[HSE06] Sr₂NiH₅ [Pmn2₁]: site magnetic moment (max.) = 0.80 μ_B, magnetic polarization J = 0.00 T, energy of the lowest non-ferromagnetic order relative to the ferromagnetic state = -11 meV per magnetic atom
[r²SCAN] Ni2CuZn [I-4m2]: net magnetization = 0.0 μB per atom
[PBEsol with the coupling to phonons] PdAg₃ [Pm3̄m]: Sommerfeld constant γ = 3.23 mJ/(mol K²)
[r²SCAN+U] MnAu(SO₄)₂ [P1̄]: density = 4.57 g/cm3, energy above the convex hull of competing phases = 31 meV per atom
[PBE] Pu₂MgB₂ [P3̄m1]: net magnetization = 0.0 μB per atom
[r²SCAN] Th₃Be₂Ge₂C [R3̄m]: shear elastic modulus = 87.8 GPa, modulus of elasticity in tension = 212 GPa
[r²SCAN] MoOsB₄ [P6̄m2]: TDDFT absorption depth at 30.4 nm = 17.5 nm, TDDFT absorption depth at 58.4 nm = 5.7 nm, reflectivity at 30.4 nm (TDDFT) = 0.98 %, reflectivity at 58.4 nm (TDDFT) = 45.0 %
[PBEsol] HfP₂S₆ [Fdd2]: hole effective mass m_h* harmonically averaged over directions = 1.495 m₀
[r²SCAN] CaBe₂Sb₂ [P3̄m1]: enthalpy of formation = -0.4 eV atom⁻¹
[r²SCAN+rVV10] NiAuO2 [P63/mmc]: site magnetic moment (max.) = 1.12 μ_B, magnetic polarization J = 0.26 T, Fermi-level spin polarization magnitude = 96 %, energy of the lowest non-ferromagnetic order relative to the ferromagnetic state = 4.1 meV per magnetic atom
[r²SCAN+D3(BJ)] LiF [Fm-3m], at 20 GPa: average volume per atom = 7 Å³/atom; vs experiment: LiF (Fm-3m) at ambient pressure: volume = 8.17 Å³/atom (diffraction)
[ΔSCF r²SCAN] neutral OV center in 3C-SiC with C at both the side site and the back site under (+2, +2, −2)% strain: zero-phonon line energy = 0.8522 eV
[r²SCAN] BaPd₂Ge [Pmmn]: enthalpy of formation = -0.7 eV atom⁻¹
[MACE-MPA-0 (machine-learned potential)] Hf₂ZrTi₃N₆ [Cm]: frequency of the lowest Γ-point optical mode (negative values denote imaginary frequencies) = 99.11 cm⁻¹
[VASP (PBEsol)] GaAs, doped with 10^19.3 cm⁻³ Cd, grown at 720 °C with anion share 0 and 10^−1 bar of hydrogen, annealed at 550 °C: log₁₀ of the free-hole density n_h in cm⁻³ = 19.30, log10 of the number of compensating elementary charges per cm³ = 12.73, dopant supersaturation = 0.239 eV
[PBE] δ-phosphorus(V) nitride: density = 4.30 g/cm3, energy above the convex hull of competing phases = 339 meV per atom, E_coh = 4.52 eV atom⁻¹; vs experiment: P3N5 (phase not stated): density = 2.77 g/cm³ (crystal or theoretical maximum density)
[r²SCAN+rVV10] Ca₂HgWO₆ [P2₁/c]: density = 7.24 g/cm3, energy above the convex hull of competing phases = 67 meV per atom, E_coh = 5.53 eV atom⁻¹
[r²SCAN] CmHfTaO₆ [P1̄]: site magnetic moment (max.) = 6.43 μ_B, magnetic polarization J = 0.00 T, energy of the lowest non-ferromagnetic order relative to the ferromagnetic state = -7 meV per magnetic atom
[HSE06@PBE] InAl₂P₂As [I4̄m2]: calculated lowest direct bandgap = 2.496 eV
[r²SCAN+U+rVV10 fit to orders, mean field] TlNiCl₃ [Pm3̄m]: mean-field Néel temperature T_N from energy mapping = 525 K
[HSE06] scandium oxyiodide [C2/m]: calculated band-gap energy = 3.1 eV
[PBEsol] InGa₂P₃ [I4̄m2] (remark: without LO-TO splitting): ω_max(Γ) = 356 cm⁻¹
[r²SCAN] Cs₂TiTeO₆ [Fm3̄m]: average volume per atom = 14 Å³/atom
[PBEsol] HfZrC₂ [P4/mmm]: enthalpy of formation = -1.0 eV atom⁻¹
[r²SCAN] Cs₆Cr₅S₈ [I4mm]: density = 3.78 g/cm3, energy above the convex hull of competing phases = 30 meV per atom, E_coh = 3.48 eV atom⁻¹
[r²SCAN] Li₂Sb [P6̄2m]: lowest plasma energy E_p over electric-field directions = 0.75 eV, solar absorptivity of a planar surface = 55 %, plasmonic quality factor −ε_1/ε_2 at 555 nm = 0.00, optical reflectance for 555 nm light = 48 %, reflectance difference between polarizations at 555 nm = 63 points
[HSE06] lanthanum cobalt oxide [P1̄]: calculated minimum vertical gap between the valence and conduction bands = 2.63 eV, density = 7.21 g/cm3; vs experiment: LaCoO3 (R-3c): density = 7280 kg/m³ (298 K, from lattice constants); LaCoO3 (rhombohedral distorted perovskite, R-3c): band gap = 0.6 eV
[PBEsol] B₁₂GeC₂ [Cm], uniaxial strain ∥ [001]: +2.4%: lattice constant a = 8.911 Å, b-axis lattice constant = 5.678 Å, lattice parameter c = 5.711 Å, density = 3.085 g/cm3, ⟨d_NN⟩ = 1.665 Å, shortest Ge–neighbor distance in the first coordination shell = 2.025 Å
[r²SCAN] CsBC7 [P-6m2]: average volume per atom = 15 Å³/atom
[r²SCAN+rVV10] ilmenite-type NaMgCl₃: average volume per atom = 22 Å³/atom
[r²SCAN] Ca₂RhN₂ [I4/mmm]: average volume per atom = 16 Å³/atom
[PET-OMat-S (machine-learned potential)] PbZnS₂ [P4̄m2] (remark: without LO-TO splitting): ω_max(Γ) = 267 cm⁻¹